Computed values

r2SCAN meta-GGA gives Co2FeMn [Imm2, no. 44] a net spin moment of 2.46 Bohr magnetons per atom.

r2SCAN+rVV10 predicts that Imm2 Cu2GeTe3(010) on Pnnm RuP2(101) (remark: this method failed a lab check: work of separation) has an interfacial work of separation of 1.20 J/m2.

HSE06 hybrid DFT gives the (0 0 1) face of W5V4 [C2/m, no. 12] (13.0 Å thick film) (remark: doubtful: it includes the strain energy of another functional's geometry) a surface energy per unit area of 3.86 J/m2.

r2SCAN+rVV10 gives amorphous Sn80Al20 oxide (remark: a learned potential made the glass; this method failed its lab check; its conductivities tend to be low) a κAF at 100 K of 0.426 W m-1 K-1, a κAF at 150 K of 0.586 W m-1 K-1, a κAF at 200 K of 0.702 W m-1 K-1, a κAF at 250 K of 0.786 W m-1 K-1, a κAF at 400 K of 0.922 W m-1 K-1 and a κAF at 500 K of 0.964 W m-1 K-1.

r2SCAN meta-GGA gives PdCo [R-3m, no. 166] a magnetic moment at the Co site of 2.15 μB and a magnetic moment at the Pd site of 0.26 μB. In experiments on PdCo (alloy, Fm-3m), the ordered moment is 2 μB (for Co, neutron diffuse scattering) and the ordered moment is 0.35 μB (for Pd, neutron diffuse scattering).

r2SCAN meta-GGA gives CsGe [P-43n, no. 218] an energy above the hull (EAH) of 0.0 meV atom⁻¹, an E_coh of 2.60 eV/atom and a density of 4.19 g/cm³. As measured, CsGe (P-43n) has a density of 4.28 g/cm³ (cubic).

r2SCAN meta-GGA predicts that AlNi8P2 [Immm, no. 71] has an unscreened plasma energy of the conduction electrons of 3.55 eV, a minimum Drude plasma frequency over polarization directions of 2.85 eV, a ħω of the lowest plasmon of 20.26 eV, a localised surface plasmon Q factor (−ε1/ε2) for 633 nm light of 0.40, a solar absorptance of an opaque sample of 39 % and a daylight transmittance of a 10 nm film of 29 %.

r2SCAN meta-GGA predicts that Al2RuTa3C [Fd-3m, no. 227] has a shear elastic modulus of 161 GPa, a modulus of elasticity in tension of 396 GPa, a Poisson's ratio of 0.23, a density of 11.9 g/cm³, a bulk modulus −V(∂P/∂V) of 243 GPa and an elastic anisotropy (universal index) of 0.01.

r2SCAN meta-GGA gives Ho3Ag4Sn4 [Immm] a partial DOS of Ho 5d states at EF per eV and Ho atom of 0.40, a partial DOS of Ag 4d states at EF per eV and Ag atom of 0.041, a partial DOS of Sn 5s states at EF per eV and Sn atom of 0.014 and a partial DOS of Sn 5p states at EF per eV and Sn atom of 0.18.

r2SCAN meta-GGA predicts that Co12Hf2P7 [P-6, no. 174] has a partial DOS of Hf 5d states at EF per eV and Hf atom of 0.32, a partial DOS of Co 3d states at EF per eV and Co atom of 0.36 and a partial DOS of P 3p states at EF per eV and P atom of 0.12.

N12-SX predicts that SrLiN [P42/mmc, no. 131] has a calculated band gap of 1.09 eV.

r2SCAN meta-GGA predicts that BiCs3O4 [P-1, no. 2] has an energy above the hull (EAH) of 0.0 meV atom⁻¹, an E_coh of 3.35 eV/atom, a density of 5.80 g/cm³ and a formation energy E_f calculated with spin–orbit coupling (SOC) of -1.339 eV/atom.

DFT (PBEsol) gives Sn2MgO5 [Cmcm, no. 63] a frequency of the lowest Γ-point optical mode (negative values denote imaginary frequencies) of 86.75 cm-1, an average high-frequency dielectric constant of 3.901 and a static refractive index n(0) averaged over directions of 1.975.

r2SCAN meta-GGA gives NbAlO4 [I41md, no. 109] a calculated smallest valence-to-conduction band separation at the same k-point of 2.60 eV.

r2SCAN+U gives inverse spinel Mn2NiO4 [Imma, no. 74] (temperature: 600 K) a lattice thermal conductivity κL in the a direction of 10 W m-1 K-1, a lattice thermal conductivity κl in the b direction of 8.1 W m-1 K-1 and a lattice thermal conductivity along the c axis of 8.2 W m-1 K-1.

r2SCAN meta-GGA gives GaNbTaC [P-6m2, no. 187] a zz component of the Ta electric-field-gradient tensor in its principal axis system of 8.69 ×10²¹ V/m², an asymmetry parameter η of the Ta EFG tensor of 0.00, a magnitude of the Ta quadrupole coupling constant of 666 MHz, a highest zero-field quadrupole resonance frequency of the Ta nuclei of 143 MHz, a zz component of the Nb electric-field-gradient tensor in its principal axis system of 3.46 ×10²¹ V/m² and an asymmetry parameter η of the Nb EFG tensor of 0.00.

MACE-MPA-0 (machine-learned potential) predicts that Cd2Nb2O7 [C2/m] has a mean atomic volume of 16.3 Å3/atom. Measurements on Cd2Nb2O7 (Fd-3m) find a volume of 12.67 Å³/atom (diffraction).

r2SCAN+rVV10 and r2SCAN gives Te2O3F2 [P-1, no. 2] a frequency of the strongest IR mode of 365 cm-1, a highest infrared intensity among the vibrational modes of 888 km/mol, an infrared intensity sum of 4923 km/mol and a highest polar LO phonon frequency of 797 cm-1.

RPA@r2SCAN predicts that Mg2V3HfC2 [P3m1, no. 156] has a formation energy from the elements of -0.28 eV/atom.

r2SCAN+rVV10 gives Si2N2O(010) grown on SrMg2Bi2(10-11) an interfacial work of separation of 1.62 J/m2, a shortest distance across the interface of 2.05 Å and an interface dipole (ID) of 1.15 eV.

r2SCAN meta-GGA gives Sc2EuSe4 [Pnma, no. 62] an electron occupation of the 5d subshell per europium atom of 1.4, an electron occupation of the 4f subshell per europium atom of 6.9, an occupied Eu 4f band centre relative to the VBM of -0.07 eV, an electron occupation of the 3d subshell per scandium atom of 1.6, an electron occupation of the 4p subshell per selenium atom of 4.7 and an occupied Se 4p band centre relative to the VBM of -3.46 eV.

r2SCAN+rVV10 shifted to the HSE06 gap predicts that Tl2HgZrCl6 [R3] has a refractive index at 589 nm (E ⊥ c) of 2.02 and a nc(589 nm) of 2.10.

r2SCAN meta-GGA predicts that AuAg4Pt [C2/m, no. 12] has a R at λ = 450 nm of 53 %, a R at λ = 550 nm of 58 %, a R at λ = 633 nm of 64 % and a R at λ = 650 nm of 66 %.

DFT (PBEsol) gives columbite TiO2 (-1.2% uniaxial deformation along [010]) a static dielectric constant ε0 of 68.3. Measurements on unstrained TiO2 (phase not stated) find a static permittivity of 100 (same at 1 MHz).

r2SCAN+rVV10 predicts that a Ti_Sn center in ilmenite-type SnZnO3 [R-3, no. 148] (sublattice concentration 1/8) has an energy of substitution of -4.32 eV.

r2SCAN meta-GGA gives a single palladium impurity atom in antiperovskite SnSc3C (remark: it replaces Sn) a solution energy at the solubility limit of -0.24 eV, a volume change ΔV of -3.1 Å³ per solute atom and a strongest impurity–vacancy binding energy (vacancy on a neighbouring site) of -0.32 eV.

r2SCAN+rVV10 predicts that InCa2NaCl8 [P2/m, no. 10] has an electron mass 19° off the [101] direction of 0.84 m_0, an electron mass 22° off the [10−1] direction of 1.5 m_0 and an electron effective mass along b of 1.7 m_0.

r2SCAN meta-GGA gives Pt2DyGe2 [I4/mmm, no. 139] a Re(ε) at 633 nm of -3.4 and an imaginary dielectric function ε2(633 nm) of 9.8.

r2SCAN meta-GGA gives NbZr3C2N2 [P-6m2, no. 187] an electronic DOS in a window of about ±0.2 eV centered on the Fermi energy of 0.356 states/eV per atom.

r2SCAN meta-GGA predicts that Ag3Ca3AsP2 [P-62m, no. 189] has a D(EF) of 0.003 per eV per atom.

r2SCAN+rVV10 with HSE06 band edges predicts that AlAs(100) with a Zr3Te(100) overlayer, coincidence cell 2 (remark: this method failed a lab check: a barrier's change between two metals on one substrate) has an electron barrier height of 1.22 eV and a hole barrier height of 0.764 eV.

HSE06 hybrid DFT predicts that migration of the S_As–V_As pair in zinc blende GaAs [F-43m, no. 216] (2+ charge state) (remark: The guest and the vacancy have formal charges of one sign, so they may repel, and be kept together only by the definition) has an E_mig for 3D diffusion of 2.33 eV and a highest saddle-point energy for solute jumps of 1.85 eV.